Calculated properties

lithium orthotantalate (Li3TaO4) [C2/m], under biaxial strain of -1% in the (001) plane by HSE06 → theoretical band gap 3.71 eV [measured: unstrained Li3TaO4 (alloy, Fm-3m): band gap 4.65 eV]
sodium niobium oxide NaNbO2 [P63/mmc] by r2SCAN → theoretical band gap 1.73 eV
CH3SnNO [Pnma] by r²SCAN+D3(BJ) → theoretical band gap 5.10 eV
TaMnIrAl [F-43m] by BLYP (remark: doubtful: the gap is so narrow that the bands may be crossed or inverted) → theoretical band gap 0.06 eV
GaGeAs [P3m1] by HSE06 → theoretical band gap 1.18 eV
Zr4SnC2Se [P-6m2] by vdW-DF → theoretical band gap 0.00 eV
ordered Ga0.4Al0.6P0.8As0.2 [Imm2] by evGW0@r²SCAN → theoretical band gap 2.18 eV
sodium gallium iodide NaGaI4 [I-4] by GW (G0W0@r²SCAN) → theoretical band gap 5.34 eV
Sc4HfZrIn2 [I4/mmm] by LDA → theoretical band gap 0.00 eV
lanthanum niobium oxide LaNb8O14 [Pbam] by HSE06 → theoretical band gap 0.00 eV